First-principles data

Cu2SiS2Te [Imm2] (at 12 GPa) was studied in PET-OMat-S (machine-learned potential), where its volume equals 18.0 Å³/atom. Within DFT-PBEsol, barium titanate [No. 38] is found to have a volume of 12.7 Å³/atom. In the lab, it shows a volume of 12.87 Å³/atom (diffraction). hexagonal WC [P-6m2] (-2.4% uniaxial strain along [1-100]) was studied in HSEsol, where its volume equals 10.0 Å³/atom. Experimentally, unstrained WC (P-6m2) has a volume of 10.32 Å³/atom (diffraction). DyNiB4 [Pbam] was studied in DFT (r2SCAN), where its volume equals 9.6 Å³/atom.